DFT results

Hf<sub>5</sub>Fe<sub>4</sub>Ag (space group P4/mmm, no. 123) / DFT (r2SCAN) / net magnetic moment 0.00 μB/atom
Pb4Zr3TiO12 (space group I4mm) / r2SCAN+rVV10 / net magnetic moment 0.00 μB/atom
CaGdCuSe<sub>2</sub>S (space group Cmcm, no. 63) / DFT (r2SCAN) / net magnetic moment 0.00 μB/atom
Mn<sub>2</sub>TaTe<sub>6</sub> (space group C2/m, no. 12) / r2SCAN+rVV10 / net magnetic moment 0.79 μB/atom
FeRh<sub>3</sub>Pt<sub>2</sub> (space group P4/mmm, no. 123) / DFT (r2SCAN) / net magnetic moment 0.20 μB/atom
PdPt<sub>2</sub>Ag<sub>12</sub>Au<sub>21</sub> (space group P-3m1, no. 164) / DFT (r2SCAN) / net magnetic moment 0.00 μB/atom
Ti<sub>2</sub>ReB<sub>2</sub> (space group P4/mbm, no. 127) / DFT (r2SCAN) / net magnetic moment 0.00 μB/atom
LaMnAsO6 (space group P312) / DFT (r2SCAN) / net magnetic moment 0.00 μB/atom
Co2ZrAl (space group Fm-3m) / DFT (r2SCAN) / net magnetic moment 0.00 μB/atom; vs experiment: saturation moment per atom 0.1975 μB
HfCo<sub>2</sub>Zn (space group Fm-3m, no. 225) / DFT (r2SCAN) / net magnetic moment 0.00 μB/atom
silver(I) tricyanomethanide (space group Ima2, no. 46) / r2SCAN+rVV10 / net magnetic moment 0.00 μB/atom
Ge<sub>2</sub>As<sub>2</sub>Se<sub>5</sub> (space group P-3m1, no. 164) / r2SCAN+D4 / net magnetic moment 0.00 μB/atom
TiCr<sub>2</sub>NbO<sub>8</sub> (space group C222, no. 21), under an applied pressure of 4.5 GPa / DFT (r2SCAN) / net magnetic moment 0.42 μB/atom
Ba<sub>2</sub>NiTe<sub>2</sub>F<sub>2</sub> (space group P-4m2, no. 115) / DFT (r2SCAN) / net magnetic moment 0.00 μB/atom
Rb<sub>4</sub>Fe<sub>2</sub>S<sub>5</sub> (space group P-1, no. 2) / r2SCAN+rVV10 / net magnetic moment 0.00 μB/atom
alpha-nickel sulphide (space group P6<sub>3</sub>/mmc, no. 194) / r2SCAN+rVV10 (remark: in its own antiferromagnetic order) / net magnetic moment 0.00 μB/atom